First-principles data

We ran DFT (r2SCAN) on MgZn5S4Se2 (space group P3m1) (at 2 GPa) and found that its computed smallest direct gap is 2.310 eV. We ran DD-RSH-CAM on rhombohedral TlAgNa2F6 (space group No. 146) (at 5 GPa) and found that its computed smallest direct gap is 5.673 eV. We ran DFT (r2SCAN) on a (11-20) surface slab of BiZnFr (about 9 Å thick, with phosphorus in place of the outermost bismuth) and found that its computed smallest direct gap is 1.149 eV. When trigonal AlGa4BAs6 (space group No. 156) is calculated with WC (remark: doubtful: the gap is so narrow that the bands may be crossed or inverted), the computed smallest direct gap is 0.050 eV. When hexagonal ZnMg2BN3 (space group No. 194) is calculated with hybrid DFT (HSE06), the computed smallest direct gap is 2.082 eV. We ran hybrid DFT (HSE06) on monoclinic GaIn3PAs3 (space group No. 8) (+2% (001) biaxial strain, out-of-plane dimension fixed) and found that its computed smallest direct gap is 0.369 eV. In experiments on SnCs2Br4I2 (alloy, Fm-3m), the optical gap is 1.63 eV (film, UV-vis-NIR absorption edge). We ran hybrid DFT (HSE06) on the (100) tetragonal SnCs2Br4I2 surface (space group No. 139) (slab thickness = 4.0 Å) and found that its computed smallest direct gap is 2.622 eV. We ran DD-r2SCANH on tetragonal MgK2Cl2I2 (space group No. 139) (at 1.5 GPa) and found that its computed smallest direct gap is 6.389 eV.